crystal, symmetry, case, lab value, theory, remark, result
"Fm-3m Al(111) on I-42m Cu2HgGeS4(103), fit 2", -, -, -, r2SCAN+rVV10, -, shortest nearest-neighbor distance across the interface 2.33 Å; interface dipole -0.757 eV
Ag2 Ca1 S4 Sn1, I-42m, -, -, r2SCAN+rVV10, -, Pugh's ratio B/G 6.53; vl 3.77 km/s; vt 1.35 km/s; average sound velocity 1.53 km/s; Debye temperature 155 K; glass limit of κ_lat 0.42 W m-1 K-1
alpha-Tb2S3, -, "substitutional magnesium impurity at the terbium site, site 4c at 0.01 0.25 0.19", -, HSE, 4f levels left out, E(1+/1−) - E_VBM 0.43 eV; E_CBM - E(1+/1−) 0.89 eV
Ag3 Zn1, I4/mmm, -, -, r²SCAN, -, imaginary part of the dielectric constant due to interband transitions at 0.5 eV 42; imaginary part of the dielectric constant due to interband transitions at 0.75 eV 8.8; imaginary part of the dielectric constant due to interband transitions at 1 eV 3.6; imaginary part of the dielectric constant due to interband transitions at 1.25 eV 2.0; imaginary part of the dielectric constant due to interband transitions at 1.5 eV 1.3; imaginary part of the dielectric constant due to interband transitions at 2 eV 0.80
Mo3 W5, P4/mmm, -, -, r²SCAN, -, average QTAIM atomic volume of W 16.3 Å3; average QTAIM atomic volume of Mo 15.0 Å3
Ir1 Pd2 Sc3, Cmmm, -, -, r²SCAN, -, orbital-resolved DOS at EF for Sc 3d (eV⁻¹ per Sc atom) 0.51; orbital-resolved DOS at EF for Ir 5d (eV⁻¹ per Ir atom) 0.36; orbital-resolved DOS at EF for Pd 4d (eV⁻¹ per Pd atom) 0.22
Ge2 Mn1, I4/mcm, -, -, LDA, -, magnetic moment per atom 0.0 μB per atom
cubic TaC, -, -3.6% biaxial strain in the (111) plane, unstrained TaC (Fm-3m): volume 11.04 Å³/atom (diffraction), rVV10, -, cell volume per atom 11 Å3/atom
Cu2 Ga1 Pt1, P4/mmm, -, -, r²SCAN, -, computed energy gap including spin-orbit interaction 0.00 eV
AgInTe2, I-42d, -, "formation enthalpy -115 kJ/mol (at 298 K, by electromotive force measurements)", GGA-PBE, -, heat of formation -0.3 eV/atom
Ni1 Rh1 Ti6, I4/mmm, -, -, r²SCAN, -, electronic density of states at the Fermi level N(EF) 1.11 per eV per atom
R3m InGaZnO4(11-20) on Pnnm PtO2(110), -, -, -, r2SCAN+rVV10 with HSE06 band edges, -, valence band discontinuity ΔEv (positive if higher in InGaZnO4) -0.402 eV; conduction band discontinuity ΔEc (positive if higher in InGaZnO4) 0.472 eV
I1 N1 Pa1, R-3m, -, -, r2SCAN+rVV10, -, nearest-neighbour Pa–N distance 2.24 Å; nearest-neighbour Pa–I distance 3.25 Å
L21 Pd2MnSn, -, -, "a = 6.38 Å (L21, 298 K)", r2SCANh, -, cell parameter a 6.397 Å
Br3 Hg2 Te1, P2_1/c, -, -, r2SCAN+rVV10, -, elastic constant C44 10.1 GPa; elastic constant C55 5.1 GPa; elastic constant C66 9.9 GPa; elastic constant C15 1.9 GPa; elastic constant C25 1.4 GPa; elastic constant C35 2.9 GPa
Cr2 Mg3 O8, C222_1, -, -, r2SCAN+U shifted to the HSE06 gap, -, refractive index at 589 nm for light polarized along a 3.24; refractive index nb at 589 nm 3.27; refractive index nc at 589 nm 3.97
Ba4 O12 Rh3 Zr1, R-3m, -, -, r²SCAN, -, average QTAIM atomic volume of Ba 22.1 Å3; average QTAIM atomic volume of Rh 10.4 Å3; average QTAIM atomic volume of Zr 9.8 Å3; average QTAIM atomic volume of O 12.5 Å3
a-Si0.72Y0.28O0.709N0.768, -, -, -, r2SCAN+rVV10, a learned potential made the glass; this method failed its lab check; its conductivities tend to be low, 100 K thermal conductivity by the Allen-Feldman (AF) method 0.397 W m-1 K-1; 150 K thermal conductivity by the Allen-Feldman (AF) method 0.582 W m-1 K-1; 200 K thermal conductivity by the Allen-Feldman (AF) method 0.718 W m-1 K-1; 250 K thermal conductivity by the Allen-Feldman (AF) method 0.819 W m-1 K-1; 400 K thermal conductivity by the Allen-Feldman (AF) method 0.998 W m-1 K-1; 500 K thermal conductivity by the Allen-Feldman (AF) method 1.06 W m-1 K-1
Al1 Nb2 V3, P6_3/mmc, -, -, r²SCAN, -, real dielectric function ε1(633 nm) -2.1; imaginary relative permittivity (2nk) at 633 nm 27
C4H6N11NaO2, C2/c, -, -, r2SCAN+rVV10, -, sodium electric field gradient (Vzz) 1.05 ×10²¹ V/m²; ηQ(Na) 0.22; Na NQCC (absolute value) 2.64 MHz; highest nuclear quadrupole resonance frequency of sodium 1.33 MHz; oxygen electric field gradient (Vzz) -13.9 ×10²¹ V/m²; ηQ(O) 0.82
Si1 Ta3 Te6, Pnma, -, -, r2SCAN+rVV10, -, energy barrier for interlayer sliding 2.56 meV/Å²; sliding barrier ΔE_slide (larger value if there are two inequivalent gaps) 2.56 meV/Å²
largely disordered Ba3Nb on amorphous ZrO2 with 4.5 O/nm² between them, -, -, -, r²SCAN, a learned potential made the glass, work function Φ of the detached electrode 2.653 eV
Cu1 La1 Ni4, P-6m2, -, -, r²SCAN, -, cell volume per atom 14 Å3/atom
F6 Li1 Sb1, R-3, "substitutional zinc impurity at the lithium site, 1 in 4", -, HSE, doubtful: it includes the strain energy of another functional's geometry, substitutional energy 3.8 eV
Ga1 Hf1 Ir1 Rh1, I-4m2, -, -, r²SCAN, -, imaginary part of the dielectric constant due to interband transitions at 0.5 eV 9.8; imaginary part of the dielectric constant due to interband transitions at 0.75 eV 10; imaginary part of the dielectric constant due to interband transitions at 1 eV 11; imaginary part of the dielectric constant due to interband transitions at 1.25 eV 12; imaginary part of the dielectric constant due to interband transitions at 1.5 eV 12; imaginary part of the dielectric constant due to interband transitions at 2 eV 16
Co1 Mn3 Sn4 Y2, P-4m2, -, -, GGA-PBEsol, -, heat of formation -0.2 eV/atom
Am1 O8 P2 Sn1, C2/m, -, -, r²SCAN, -, Am atomic magnetic moment μ(Am) 6.39 μ_B
Bi1 Ga1 Te1, Pm, -, -, r2SCAN+rVV10 shifted to the HSE06 gap, -, computed energy difference ΔE (absorption onset minus band gap) 0.34 eV; direct absorption onset at α = 10 μm⁻¹ 2.13 eV; α_dir(589 nm) 9.3 per μm; η_max of an ideal 0.5 μm thick solar cell (direct transitions only) 23.8 %
Cu2 Se2 Sn1 Te2 Zn1, Fmm2, -, -, r2SCAN + spin-orbit coupling, "The undoped crystal's own electrons and holes change the coefficient by 10 μV/K or more up to 10²⁰ per cm³ at 300 K, up to 10²⁰ at 600 K and up to 10²¹ at 900 K, and the second set's often at heavier doping and lower temperature too. Those values hang on the overlap, and on giving electrons and holes the same relaxation time. r2SCAN can close a real gap. HSE06 gives these bands a gap of 0.19 eV", intrinsic Seebeck coefficient at 300 K with DOS scattering -50 μV/K; intrinsic Seebeck coefficient at 600 K with DOS scattering -58 μV/K; intrinsic Seebeck coefficient at 900 K with DOS scattering -51 μV/K
h-BN, P6_3/mmc, complex formed by a substitutional magnesium impurity at the boron site and interstitial hydrogen, -, r²SCAN, -, E(1+/0) - E_VBM 0.42 eV; E(0/2−) - E_VBM 4.34 eV
Li2 N4 Nd1 Re1, Pmn2_1, -, -, r²SCAN, -, nearest-neighbour Re–N distance 1.81 Å; nearest-neighbour Li–N distance 2.00 Å; nearest-neighbour Nd–N distance 2.44 Å
Ti3Ir3Ge2Si, P-62m, -, -, r²SCAN, -, average QTAIM atomic volume of Ti 10.1 Å3; average QTAIM atomic volume of Ir 20.3 Å3; average QTAIM atomic volume of Ge 16.3 Å3; average QTAIM atomic volume of Si 10.1 Å3